DD-r²SCANH predicts that ZnIn2Te4 (zinc indium telluride) (I-4, no. 82) has a calculated minimum direct band gap of 1.916 eV. In the lab, it shows a smallest direct gap of 1.87 eV (reflectivity).
HSE06 predicts that Ti2Si3C5 (P3m1) has a calculated minimum direct band gap of 1.485 eV and a directional harmonic mean hole mass ⟨1/mh*⟩⁻¹ of 0.594 m_0.
GLLB-SC predicts that wurtzite ZnTe (P63mc) (-1% uniaxial strain along [11-20]) has a calculated minimum direct band gap of 1.864 eV. As measured, ZnTe (P63mc) has a band gap of 2.3 eV (nanostructure, micro-photoluminescence of single nanowires at room temperature).
evGW@r²SCAN predicts that Ca3N2 (P-3m1) (+2.4% biaxial strain in the (10-10) plane) has a calculated minimum direct band gap of 3.113 eV. Experiment gives unstrained Ca3N2 (α, anti-bixbyite, Ia-3) a band gap of 1.55 eV.